r2SCAN meta-GGA predicts that Rh₇Mg (No. 225) has a n(Rh 4d) per atom summed over filled states of 8.2 and a barycentre of the filled part of the Rh 4d band referenced to the Fermi energy of -2.82 eV.
r2SCAN meta-GGA gives Al₂ZnPtLa (No. 129) a main component Vzz of the EFG tensor at La of 9.54 ×10²¹ V/m², a lanthanum electric field gradient (EFG) asymmetry parameter of 0.00, a modulus of the lanthanum nuclear quadrupole coupling e²Qq/h of 47.5 MHz, a highest-frequency La NQR line of 10.2 MHz, a main component Vzz of the EFG tensor at Zn of -4.74 ×10²¹ V/m² and a zinc electric field gradient (EFG) asymmetry parameter of 0.00.
r2SCAN+rVV10 gives PrCsSe₂ (101̄1) (No. 166) a surface formation energy of 0.56 J/m2.
r2SCAN meta-GGA predicts that BaGaB₄O₈(OH)·H₂O (No. 15) has a modulus of the gallium nuclear quadrupole coupling e²Qq/h of 8.91 MHz and a highest-frequency Ga NQR line of 4.63 MHz.
r2SCAN meta-GGA predicts that PdCrTi₂ (No. 123) has a shear modulus of 63.4 GPa, an elastic modulus (E) of 167 GPa, a Poisson's coefficient ν of 0.31, a mass density of 7.18 g/cc, a bulk modulus B of 150 GPa and a universal anisotropy of 0.01.
r2SCAN+rVV10 predicts that Li6PbI8 (Fm-3m) has an enthalpy of formation of -1.22 eV atom⁻¹.
r2SCAN meta-GGA gives HfNpNa₂S₄ (No. 10) an absolute local spin moment on Np including SOC of 3.41 μ_B.
r2SCAN meta-GGA predicts that Ca3Pd2Ag4 (C2/m) has a plasma frequency of 4.45 eV, a Fermi velocity vF (rms) of 7.05 ×10⁵ m/s, a ρ0λ product of 18.1 ×10⁻¹⁶ Ω m², an ωp,min of 4.12 eV, a ħω_p (max) of 4.88 eV and a ρ × λ (best axis) of 15.7 ×10⁻¹⁶ Ω m².
r2SCAN meta-GGA predicts that NaH₃Se₂O₆ (No. 14) has an energy above the ground-state hull of 28 meV/atom, a crystal binding energy relative to isolated atoms of 3.57 eV atom⁻¹ and a mass density of 3.25 g/cc. When NaH3Se2O6 (P21/c) is measured, the density is 3.18 g/cm³ (298 K, X-ray density, X-ray diffraction).
DFT-LDA gives Nb₂C (No. 136) a volume of 13.6 A^3/atom.
r2SCAN meta-GGA gives NaSbSe2 (R3m) an enthalpy of formation of -0.70 eV atom⁻¹.
r2SCAN with HSE06 band edges predicts that a P atom occupying a N lattice site (P_N) in spinel Sn₃N₄ (remark: further charges may be stable) has a PL FWHM (300 K, hole capture, initial charge 0) of 0.33 eV.
r2SCAN meta-GGA predicts that Ga₅Sc₃O₁₂ (No. 230) has an energy above the ground-state hull of 51 meV/atom, a crystal binding energy relative to isolated atoms of 5.72 eV atom⁻¹ and a mass density of 5.26 g/cc.
rVV10 gives InMnNi₂ (No. 225) a lattice constant a of 6.081 Å. In experiments on it, a = 6.071 Å (X-ray diffraction).
r2SCAN meta-GGA predicts that Zn₂FeV (No. 139) has a D(EF) of 0.47 per eV per atom.
r2SCAN meta-GGA predicts that Sn₃Ga₁₃ (No. 38) has a calculated VBM–CBM gap of 0.00 eV.
r2SCAN+rVV10 gives SnPdSe₃ (No. 12) (at 600 K) an a-axis phonon thermal conductivity κph of 0.51 W/m·K, a lattice thermal conductivity along the b axis of 6.1 W/m·K and a κL,c of 0.42 W/m·K.
PBEsol+DMFT gives rutile NbO₂ (on the lattice of MoO2) a long-time d-shell moment in the paramagnet (maximum over sites) of 0.367 μ_B, a maximum instantaneous local moment of a d shell of 1.484 μ_B and a quasi-particle mass in units of the bare band mass of 1.441.
r2SCAN+rVV10 predicts that PbKAsF₆ (No. 143) has a m*_DOS (electrons) of 2.0 m₀, an effective DOS Nc (T = 300 K) of 7.3e+19 cm⁻³, a gap to the next-higher conduction band of 0.42 eV, a valence-band hole effective mass of 4.1 m₀, a DOS effective mass m*_DOS (holes) of 3.8 m₀ and a valence band effective density of states Nv at room temperature of 1.9e+20 cm⁻³.
r2SCAN meta-GGA predicts that amorphous Fe78B13Cr9 (remark: a learned potential made the glass; this method failed its lab check) has a vibrational thermal conductivity κ_vib (300 K) of 0.96 W/m·K.
r2SCAN meta-GGA predicts that Nb₈LaO₁₄ (No. 55) has a plasma frequency of 1.33 eV, a Fermi velocity vF (rms) of 2.33 ×10⁵ m/s, a ρ0λ product of 69.4 ×10⁻¹⁶ Ω m², an ωp,min of 0.72 eV, a ħω_p (max) of 2.04 eV and a ρ × λ (best axis) of 31.1 ×10⁻¹⁶ Ω m².
r2SCAN meta-GGA predicts that the (101) surface of RbHg2 (Imma) (ending in Rb over 2 Hg) has an outward displacement of the outermost Rb atoms relative to the slab centre of -0.12 Å.
r2SCAN meta-GGA predicts that HfFePt2 (P4/mmm) has a L* of 79, an a* value of 1, a yellowness (b*) of 0.00 and a metric chroma C*ab of 1.
r2SCAN meta-GGA predicts that GaAg₅Pd₂ (No. 55) has a modulus of the gallium nuclear quadrupole coupling e²Qq/h of 32.7 MHz and a highest-frequency Ga NQR line of 17.1 MHz.